At the PBEsol+DMFT level, a (112̄0)-oriented surface of NbZrHf₂N₄ (space group R3̄m) (t_film = 4.7 Å) shows a Sommerfeld parameter γ of 14.408 mJ/(mol K²).
At the PBEsol+DMFT level, Al₂NiPt (space group P4/mmm) shows a Sommerfeld parameter γ of 3.752 mJ/(mol K²).
According to PBEsol+DMFT, Ga₃AlRh₄Y₂ (space group Amm2) has a Sommerfeld parameter γ of 12.54 mJ/(mol K²).
At the PBEsol+DMFT level, Co2ZnSn (space group Fm-3m) shows a Sommerfeld parameter γ of 14.124 mJ/(mol K²).
At the PBEsol+DMFT level, a (110)-oriented surface of NiPd₂Te₄ (space group C2/m) (t_film = 7.6 Å) shows a Sommerfeld parameter γ of 10.465 mJ/(mol K²).
At the PBEsol+DMFT level, a (100)-oriented surface of holmium nickel borocarbide (HoNi2B2C) (space group I4/mmm) (t_film = 5.2 Å) shows a Sommerfeld parameter γ of 8.460 mJ/(mol K²).
At the PBEsol+DMFT level, Co₅W (space group P6̄2m) shows a Sommerfeld parameter γ of 40.296 mJ/(mol K²).
According to PBEsol+DMFT, gadolinium cuprate (Gd2CuO4) (space group I4/mmm) (under 8 GPa pressure) has a Sommerfeld parameter γ of 3.248 mJ/(mol K²).
According to PBEsol+DMFT, Ga₂NiBa (space group R3̄m) has a Sommerfeld parameter γ of 6.956 mJ/(mol K²).
At the PBEsol+DMFT level, ordered Ta₀.₅Nb₀.₅As (space group Imm2) ((001) in-plane biaxial strain of -2.4%) shows a Sommerfeld parameter γ of 0.522 mJ/(mol K²).
At the PBEsol+DMFT level, Ni₈Co₂Ir (space group C2/m) (-2% axial strain in the [010] direction) shows a Sommerfeld parameter γ of 156.5 mJ/(mol K²).
At the PBEsol+DMFT level, VKTe₃ (space group C222₁) shows a Sommerfeld parameter γ of 3.965 mJ/(mol K²).
According to PBEsol+DMFT, ZnTi₂La (space group P4/mmm) has a Sommerfeld parameter γ of 10.608 mJ/(mol K²).
According to PBEsol+DMFT, Mo3Pt5 (space group Cmmm) has a Sommerfeld parameter γ of 22.752 mJ/(mol K²).
At the PBEsol+DMFT level, molybdenum phosphide (MoP) (space group I4₁md) shows a Sommerfeld parameter γ of 3.478 mJ/(mol K²). In experiments on MoP (P-6m2), the Sommerfeld coefficient is 2.38 mJ/(mol K²) (from the heat capacity, on a single crystal).
At the PBEsol+DMFT level, GaAlCo₈La₂ (space group Immm) shows a Sommerfeld parameter γ of 221.5 mJ/(mol K²).
According to PBEsol+DMFT, ordered Ta₁.₅Nb₁.₅Zn (space group R32) (1/1 SL) has a Sommerfeld parameter γ of 12.056 mJ/(mol K²).
According to PBEsol+DMFT, nickel diselenide (NiSe2) (space group P3̄m1) has a Sommerfeld parameter γ of 3.849 mJ/(mol K²). Experimentally, NiSe2 (Pa-3) has a Sommerfeld coefficient of 8.49 mJ/(mol K²) (by heat capacity).
At the PBEsol+DMFT level, V2Tl (space group I4/mmm) shows a Sommerfeld parameter γ of 6.843 mJ/(mol K²).
According to PBEsol+DMFT, TiSnO (space group P3m1) has a Sommerfeld parameter γ of 4.293 mJ/(mol K²).
According to PBEsol+DMFT, Ta2Cr3Fe (space group R-3m) has a Sommerfeld parameter γ of 30.654 mJ/(mol K²).
According to PBEsol+DMFT, the (0001) surface of Pd3AuSb8 (space group R-3) (7.5 Å film) has a Sommerfeld parameter γ of 14.20 mJ/(mol K²).
At the PBEsol+DMFT level, La2Ir3RhGe4 (space group P-4m2) (at 10 GPa) shows a Sommerfeld parameter γ of 15.22 mJ/(mol K²).
According to PBEsol+DMFT, ordered Nb₀.₅Ta₀.₅C (space group R3̄m) has a Sommerfeld parameter γ of 1.658 mJ/(mol K²).